Computed values

Q: What does r2SCAN give for La₂HgGe₂ (space group P4/mbm)?
A: The average volume per atom is 26.4 Å3/atom.

Task: estimate the r2SCAN result for half-Heusler TbNiSb (at 300 K).
Answer: 50% quantile of the κL-weighted phonon frequency distribution for a 100 nm grain size 88 cm⁻¹ and 90% quantile of the κL-weighted phonon frequency distribution for a 100 nm grain size 145 cm⁻¹

Q: What does r²SCAN+SOC give for Nb₄FeNi (space group P4/mcc)?
A: The orbital magnetic moment of niobium with spins along c is -0.006 μ_B, the orbital magnetic moment of iron with spins along c is 0.044 μ_B, the orbital magnetic moment of nickel with spins along c is 0.012 μ_B, the local orbital moment on Nb for spin quantisation along the a axis is -0.003 μ_B and the local orbital moment on Ni for spin quantisation along the a axis is 0.009 μ_B.

Q: What does a dielectric-dependent hybrid+SOC give for the β-Al₀.₂₅In₀.₂₅Ga₁.₅O₃/β-Al₀.₇₅In₀.₅Ga₀.₇₅O₃ interface grown on β-Al₀.₂₅In₀.₂₅Ga₁.₅O₃(2̄01)?
A: The CBO (second layer − the first layer) is 0.154 eV, the theoretical Eg(first layer) is 4.949 eV and the theoretical Eg(second layer) is 4.972 eV.

Task: estimate the MACE-MPA-0 (machine-learned potential) result for KRb3Pd2H4 (space group Amm2) (-2.4% uniaxial strain along [010]) (remark: without LO-TO splitting).
Answer: highest phonon wavenumber at q = 0 (without LO–TO splitting) 1684 cm⁻¹

Task: estimate the r²SCAN+rVV10 result for SrSbAs (space group Cm).
Answer: ΔHf -0.85 eV/atom

Task: estimate the r2SCAN result for the (010) surface of NdP5 (space group P21/m) (ending in NdP over P, from the bulk band edges) (remark: 4f levels left out).
Answer: surface ionisation energy 4.24 eV

Task: estimate the HSE03+SOC result for a (101) slab of BaZnSe₂ (space group P4₂/m) (4.3 Å film).
Answer: theoretical bandgap 2.77 eV

Q: What does r²SCAN+rVV10 give for RbKGe₂Br₆ (space group C2/c)?
A: The mean Bader charge on rubidium atoms is 0.87 e, the mean Bader charge on potassium atoms is 0.87 e, the mean Bader charge on germanium atoms is 0.95 e and the mean Bader charge on bromine atoms is -0.61 e.

Task: estimate the HSE06 result for a Li_Hg center in HgCdTe₂ (space group P4̄m2).
Answer: (0/-) defect level above the top of the valence band 0.02 eV and (0/-) defect level below the bottom of the conduction band 0.70 eV

Task: estimate the r²SCAN+rVV10 shifted to the HSE06 gap result for CsRbSiTeSeS (space group C2/m).
Answer: optical absorption edge at 1 μm⁻¹ (direct transitions only) 3.28 eV, theoretical blueshift of the absorption onset from the bandgap 0.35 eV, optical absorption edge at 10 μm⁻¹ (direct transitions only) 3.91 eV, direct absorption coefficient at 589 nm 0.00 per μm and theoretical maximum power conversion efficiency of a 0.5 μm thick solar cell from direct absorption 2.2 %

Task: estimate the r²SCAN+rVV10 result for rock salt EuTe.
Answer: minimum europium–tellurium bond distance d_min 3.25 Å

Task: estimate the PBEsol result for Ca₂InGa (space group Fm3̄m).
Answer: ΔHf -0.47 eV/atom

Task: estimate the r²SCAN+rVV10 result for Fm-3m Ag(110) on R-3m CuFeO2(01-12) (remark: this method failed a lab check: work of separation).
Answer: W_sep 1.14 J/m2

Task: estimate the HSE06 result for Na₄V₂(PO₄)₃ (space group Cc).
Answer: theoretical bandgap 0.08 eV

Task: estimate the r2SCAN result for Zr₄PSe₅ (space group C2/m).
Answer: elastic constant C11 158 GPa, elastic constant C12 30.3 GPa, elastic constant C13 17.6 GPa, elastic constant C22 152 GPa, elastic constant C23 51.4 GPa and elastic constant C33 114 GPa

Q: What does r2SCAN give for T-La2CuO4 (space group I4/mmm)?
A: The average volume per atom is 13.5 Å3/atom.
Experiment gives La2CuO4 (Cmce) a volume of 13.63 Å³/atom (diffraction).

Q: What does r2SCAN give for ScZn17Al (space group R3m)?
A: The reflectance dip wavelength is 700 nm and the R at the reflectance dip is 68 %.

Q: What does r²SCAN with HSE06 band edges give for a Mg_Li center in CsLiSO₄ (space group Pnma) (remark: The perfect crystal gains by a distortion that a defect or a carrier set off in another calculation, so it is probably unstable at 0 K, and these numbers are for the undistorted form)?
A: The E_ZPL (hole capture, initial charge 0) is 6.23 eV, the relaxation energy for hole capture in charge state 0 is 1.79 eV, the mean phonon energy ħω for hole capture at q = 0 is 47 meV, the lower-bound Huang-Rhys factor for capture of a hole by the defect with charge 0 is 38.3, the classical hole capture barrier (q = 0) is 2.75 eV and the vertical emission energy for radiative hole capture by the 0 state is 4.44 eV.

Q: What does r2SCAN give for a Vac_Sr⁰ center in Sr₂Sc₂(B₂O₅)(BO₃)₂ (space group P1̄) (Sr-rich)?
A: The formation energy without structural relaxation is 11.18 eV and the change in net magnetic moment is 2 μ_B.

Task: estimate the r²SCAN+rVV10 result for RbCdBrCl₂ (space group P4/mmm).
Answer: electron DOS effective mass 0.25 m_0, CB effective density of states at 300 K 3.1e+18 per cm³, ΔE to next CB 3.33 eV, hole mass 0.74 m_0, valence-band density-of-states effective mass 1.3 m_0 and VB effective density of states at 300 K 3.8e+19 per cm³

Task: estimate the r2SCAN result for Hf₂TiNi₄Sb₄ (space group I4̄2m).
Answer: K0 123 GPa

Task: estimate the r²SCAN+rVV10 result for NbWS₅ (space group P1̄).
Answer: crystal density 5.40 g cm⁻³, signed distance to the hull of all other phases (positive above) 43 meV per atom and cohesive energy 5.27 eV/atom

Q: What does r2SCAN give for AgTa(AsO₄)₂ (space group P3̄m1)?
A: The electric field gradient (EFG) Vzz at arsenic nuclei is -14.3 ×10²¹ V/m², the arsenic electric field gradient (EFG) asymmetry parameter is 0.00, the magnitude of e²qQ/h at the As site is 108 MHz and the maximum arsenic nuclear quadrupole resonance (NQR) frequency is 53.8 MHz.